{"formula": "calcium iridate (CaIrO3)", "sg": "P6_322, #182", "xc": "r²SCAN", "volume [Å³/atom]": 14, "measured": "CaIrO3 (Cmcm): volume 11.34 Å³/atom (298 K, diffraction)"}
{"formula": "Hf2MoSn", "sg": "P4/mmm, #123", "xc": "r²SCAN", "incompressibility [GPa]": 144}
{"formula": "CaYZnAl", "sg": "P4mm", "xc": "r²SCAN", "electric field gradient V_zz at Ca [×10²¹ V/m²]": -0.74, "η of the EFG at Ca": 0.00, "magnitude of C_Q(Ca) [MHz]": 0.733, "maximum calcium nuclear quadrupole resonance (NQR) frequency [MHz]": 0.157, "electric field gradient V_zz at Y [×10²¹ V/m²]": 2.83, "η of the EFG at Y": 0.00}
{"formula": "Ag2Sc2GeO6", "sg": "C2/m, #12", "case": "at T = 300 K", "xc": "r²SCAN", "lattice thermal conductivity [W m-1 K-1]": 13, "phonon thermal conductivity of the isotopically pure crystal [W m-1 K-1]": 13, "polycrystalline lattice thermal conductivity (100 nm grain size) [W m-1 K-1]": 7.6, "lattice component of thermal diffusivity [mm²/s]": 5.5, "constant-volume volumetric heat capacity ρc_v [MJ/(m³ K)]": 2.30, "heat-capacity-weighted anharmonic linewidth (% of frequency)": 2.5}
{"formula": "bismuth indate (BiInO3)", "sg": "R3c, #161", "case": "electrons", "xc": "HSE06 + spin-orbit coupling", "thermopower S with 1e+18 carriers/cm³ at room temperature [uV/K]": -623, "thermopower S with 1e+19 carriers/cm³ at room temperature [uV/K]": -425, "thermopower S with 1e+20 carriers/cm³ at room temperature [uV/K]": -234, "thermopower S with 1e+21 carriers/cm³ at room temperature [uV/K]": -91}
{"formula": "Ca2ZrTiSi2O10", "sg": "P-1, #2", "case": "Mn_{Zr} center", "xc": "r²SCAN with HSE06 band edges", "remark": "further charges may be stable", "double donor level (+2/+1) below E_c [eV]": 4.45, "acceptor level (0/−1) above E_v [eV]": 2.88, "acceptor level (0/−1) below E_c [eV]": 2.14, "double acceptor level (−1/−2) above E_v [eV]": 4.10, "double acceptor level (−1/−2) below E_c [eV]": 0.91}
{"formula": "AgNCO", "sg": "R3m", "xc": "G0W0+BSE", "binding energy of the first direct exciton [eV]": 0.725, "n_BSE(589 nm)": 1.825}
{"formula": "BaSrTl2I6", "sg": "R3", "case": "+1.5% uniaxial strain along [0001]", "xc": "PBE0", "onset of the high-absorption region (α ≥ 10/μm) [eV]": 5.176, "589 nm reflectivity [%]": 10.01, "refractive index n (λ = 589 nm)": 1.926, "optical constant k at λ = 589 nm": 0.000, "refractive index n (λ = 193 nm)": 2.250, "optical constant k at λ = 193 nm": 1.470}
{"formula": "Ca3SnF2", "sg": "Cmcm", "xc": "r²SCAN + spin-orbit coupling", "Δ_SO [eV]": 0.30, "energy separation of the spin-split valence bands [meV]": 0.00, "valence-band spin-splitting strength α_v [eV Å]": 0.00, "CB spin splitting [meV]": 0.00, "conduction-band spin-splitting coefficient α [eV Å]": 0.00}
{"formula": "Sn2CGe", "sg": "P6_3mc, #186", "xc": "r²SCAN", "a [angstrom]": 3.923, "c-axis lattice parameter [angstrom]": 13.21, "D_calc [g/cc]": 6.072, "mean nearest-neighbour distance [angstrom]": 2.330, "smallest first-neighbour distance of germanium [angstrom]": 2.535, "d_max from Ge to its first coordination shell [angstrom]": 2.633}
{"formula": "Pr2Pd2In", "sg": "P4/mbm, #127", "case": "V_{Pr}^0 center, Pr-rich limit", "xc": "r²SCAN", "unrelaxed defect formation energy [eV]": 3.48, "change in the non-4f part of the net moment [μB]": 0.0}
{"formula": "Ru5ZnAl6", "sg": "Immm, #71", "xc": "r²SCAN", "remark": "metallic, and in good metals electrons carry most of the heat", "ratio of bulk modulus to shear modulus": 1.75, "longitudinal sound velocity v_L [km/s]": 6.78, "transverse speed of sound [km/s]": 3.86, "v_m [km/s]": 4.29, "Debye characteristic temperature [K]": 538, "lower limit of lattice thermal conductivity [W m-1 K-1]": 1.4}
{"formula": "Ni2Ir", "sg": "Cm", "xc": "r²SCAN", "3d-projected electron count per Ni site in the occupied bands": 8.7, "normalized first moment of the occupied Ni 3d projected density of states about E_F [eV]": -2.27, "5d-projected electron count per Ir site in the occupied bands": 8.0, "normalized first moment of the occupied Ir 5d projected density of states about E_F [eV]": -3.79}
{"formula": "MnSbSe4", "sg": "C2/m", "xc": "r²SCAN+rVV10", "electric field gradient V_zz at Mn [×10²¹ V/m²]": 1.01, "η of the EFG at Mn": 0.98, "magnitude of C_Q(Mn) [MHz]": 8.10, "maximum manganese nuclear quadrupole resonance (NQR) frequency [MHz]": 2.15, "electric field gradient V_zz at Sb [×10²¹ V/m²]": 1.91, "η of the EFG at Sb": 0.03}
{"formula": "lead sulfide (PbS)", "sg": "Cmcm, #63", "xc": "HSE06 + spin-orbit coupling", "S (undoped, 900 K) [uV/K]": -32}
{"formula": "B3Al3As2Sb4", "sg": "P3m1, #156", "xc": "PBEsol", "lowest zone-center optical phonon frequency (negative if imaginary) [cm^-1]": 29.06}